Computed values

formula, space group, method, bulk modulus by the RPA [GPa], expt.
Cu3Sn, P63/mmc, the RPA on the bulk modulus (on r2SCAN's orbitals), 123, Cu3Sn (Pmmn): bulk modulus 113.8 GPa (ultrasonic pulse-echo)